Calculated properties

At the r2SCAN+SOC level, Ag3Sc2InSe6 [C2/m] shows an atomic volume of 26.9 Å3/atom.
At the PET-MAD-S 1.6 (machine-learned potential) level, Ga5Si [P-62m] shows an atomic volume of 17.3 Å3/atom.
At the r2SCAN+U+rVV10 level, NaSrMnBr5 [C2/c] shows an atomic volume of 34.4 Å3/atom.
At the DFT-r2SCAN level, Be2Zn5Se2Te5 [R3m] shows an atomic volume of 25.3 Å3/atom.
According to PET-OMAD-S (machine-learned potential), SnSi5 [I-4m2] (ε_[110] = +2.4%, uniaxial) has an atomic volume of 22.3 Å3/atom.
According to PBE0+SOC, Nb3N5 [Cmcm] has an atomic volume of 12.7 Å3/atom.
At the DFT-r2SCAN level, Sc7Sb [Fm-3m] shows an atomic volume of 23.9 Å3/atom.
At the DFT-PBEsol level, Co2PdAu6 [C2/m] shows an atomic volume of 15.4 Å3/atom.
According to r2SCAN+U, praseodymium cuprate [Cmce] has an atomic volume of 13.4 Å3/atom. Experimentally, Pr2CuO4 (I4/mmm) has a volume of 13.69 Å³/atom (diffraction).
At the DFT-PBEsol level, HfZr2TiS6O2 [C2] shows an atomic volume of 21.3 Å3/atom.
At the DFT-r2SCAN level, Hf2VCr3 [R-3m] shows an atomic volume of 15.5 Å3/atom.
According to optB88-vdW, KBaBi [Pnma] has an atomic volume of 42.1 Å3/atom.
According to r2SCAN+rVV10, Tl3UF7 [Cm] has an atomic volume of 19.3 Å3/atom.
At the rev-vdW-DF2 level, Xe [P63/mmc] shows an atomic volume of 59.8 Å3/atom.
According to r2SCAN+rVV10, CoVTe2 [P21/c] has an atomic volume of 22.7 Å3/atom.
According to DFT-r2SCAN, Cr2Cu5Ga3 [R3m] has an atomic volume of 13.5 Å3/atom.